Calculated properties

When Zr2PtGa in P21/m is calculated with DFT (r2SCAN), the reflectivity at 450 nm is 43 %, the reflectivity at 550 nm is 51 %, the reflectivity at 633 nm is 53 % and the reflectivity at 650 nm is 54 %.

When the Zr-Re compound Zr13Re2 in I4/m, No. 87 is calculated with DFT (r2SCAN), the E_f is -0.05 eV atom⁻¹.

We ran MGGAC on the Nb-Mo compound NbMo4 in R-3m, No. 166 (in the unit cell of VMo4) and found that its DOS within ~0.2 eV of E_F is 0.474 states/eV per atom.

We ran hybrid DFT (HSE06) on F on O's site next to a vacancy of O in hexagonal La2O3 in P-3m1 and found that its (-2/-1) charge transition level above the VBM is 4.91 eV and its (-2/-1) charge transition level below the CBM is 0.40 eV.

We ran r2SCAN+rVV10 on Tl2(C2H2O4)(C2O4) in P21/c and found that its splitting of the top two valence bands is 0.00 eV.

When Tl3TeCl in C2/m, No. 12 is calculated with DFT (r2SCAN), the m_h* (harmonic average over directions) is 0.875 m_0.

We ran DFT (r2SCAN) on Al4In2PSb5 in Aem2, No. 39 and found that its m_h* (harmonic average over directions) is 0.182 m_0 and its energy relative to the composition-weighted average of In6PSb5 and Al6PSb5 in their Pmm2 forms is 2.643 meV atom⁻¹.

When cubic CdS (111)A on top of orthorhombic Ag2BaSnS4 (100) is calculated with r2SCAN+rVV10 with HSE06 band edges, the hole barrier from the film into the substrate is -1.42 eV and the electron barrier from the substrate into the film is -0.629 eV.

When Cs2TlSbF6 in R3, No. 146 is calculated with DFT (r2SCAN), the minimum Sb–F interatomic distance is 2.01 angstrom, the minimum Tl–F interatomic distance is 2.51 angstrom and the minimum Cs–F interatomic distance is 2.96 angstrom.

We ran hybrid DFT (HSE06) on thallium gadolinium telluride (Tl9GdTe6) in I4/m, No. 87 and found that its calculated min. direct gap is 1.04 eV.

We ran DFT (PBEsol) on iron oxychloride in Pmmn, No. 59 and found that its incompressibility is 24 GPa. As measured, it has a bulk modulus of 45 GPa (FeOCl type, 6 K, XRD equation of state).

We ran r2SCAN + spin-orbit coupling on holes in Si2SeS3 in Cm and found that its thermopower at room temperature for a doping level of 1e+18 cm⁻³ is 641 μV K⁻¹, its thermopower at room temperature for a doping level of 1e+19 cm⁻³ is 443 μV K⁻¹, its thermopower at room temperature for a doping level of 1e+20 cm⁻³ is 250 μV K⁻¹ and its thermopower at room temperature for a doping level of 1e+21 cm⁻³ is 79 μV K⁻¹.

When the (010) face of Y-Ga compound YGa in Cmcm, No. 63 is calculated with DFT (r2SCAN), the electron work function is 2.91 eV.

When electrons in Rb2LiVO4 in Cmc21 is calculated with r2SCAN + spin-orbit coupling (remark: The electrons are so heavy that they may hop rather than move in bands, which the calculation assumes), the (PF/τ)_max (300 K) is 7.3 ×10¹⁰ W/(m K² s), the (PF/τ)_max (600 K) is 7.3 ×10¹⁰ W/(m K² s) and the (PF/τ)_max (900 K) is 6.1 ×10¹⁰ W/(m K² s).

When GaBNAs in P-6m2, No. 187 (at p = 1.5 GPa) is calculated with r2SCAN+D3(BJ), the wavenumber of the lowest-lying optical phonon at the Brillouin zone centre (negative if imaginary) is 36.80 cm^-1.

When Be2Zn3Se4Te in Imm2 is calculated with DFT (PBEsol), the incompressibility is 67 GPa.

We ran PET-OMat-S (machine-learned potential) on scheelite-type zirconium germanate (biaxial ε_∥ = -1.5%, (001) plane) and found that its atomic volume is 10.6 Å^3/atom. Measurements on unstrained ZrGeO4 (I41/a) find a volume of 10.41 Å³/atom (diffraction).

We ran r2SCAN+rVV10 on AuAsS4 in P-1 and found that its m_e* (18° from [1−1−1]) is 0.44 m_0, its m_e* (15° from [1−11]) is 1.6 m_0 and its m_e* (7° from [110]) is 11 m_0.

We ran DFT (r2SCAN) on the Li-Au-Sn compound LiAu3Sn4 in P63mc, No. 186 and found that its width of the hyperbolic region is 0.00 eV and its average interband ε₂ between 800 and 2500 nm is 61.

We ran hybrid DFT (HSE06) on Ge3Si in P-4m2 and found that its calculated min. direct gap is 1.18 eV and its calculated E_g^SOC is 0.83 eV.

We ran r2SCAN+rVV10 on the (100) face of barium phosphide (Ba3P4) in Fdd2, No. 43 (terminated by P over P and Ba) and found that its occupied surface-state energy relative to the VBM is 0.23 eV and its mean in-plane tensile surface stress is -0.6 N/m.

When the Mg-Ga compound Mg2Ga in P-62m, No. 189 is calculated with DFT (r2SCAN), the a-axis lattice constant is 5.402 angstrom, the unit cell dimension c is 4.719 angstrom, the ρ_calc is 3.295 g/cm³, the avg. NN distance r_NN is 2.955 angstrom and the minimum atomic pair distance r_min is 2.940 angstrom. As measured, Mg2Ga (P-62c) has a density of 3.25 g/cm³ (single crystal, X-ray density).

When the Ca-Ta-Pt-Ga compound Ca2TaPt4Ga3 in P-4m2, No. 115 is calculated with DFT (r2SCAN), the incompressibility is 127 GPa.

When Sc4PdC2 in Cmcm is calculated with DFT (r2SCAN), the atomic volume is 16.2 Å^3/atom.